Simulation summary

r²SCAN+U gives La-327 (I4/mmm) a modulus of rigidity (G) of 83.0 GPa, a Young's modulus of 215 GPa, a Poisson ratio (ν) of 0.29, a ρ$_{calc}$ of 7.13 g/cc, an inverse volume compressibility of 173 GPa and an elastic anisotropy index Aᵁ of 0.15. When La3Ni2O7 (bilayer Ruddlesden-Popper (2222), Cmcm) is measured, the bulk modulus is 143.6 GPa (single crystal, high-pressure single-crystal XRD).
r²SCAN+rVV10 gives osmium pentachloride (P$\bar{1}$) a max. atomic moment of 1.43 μ_B, a saturation magnetization of 0.00 T and an energy by which FM order is favored over the best competing order of -41 meV per magnetic atom.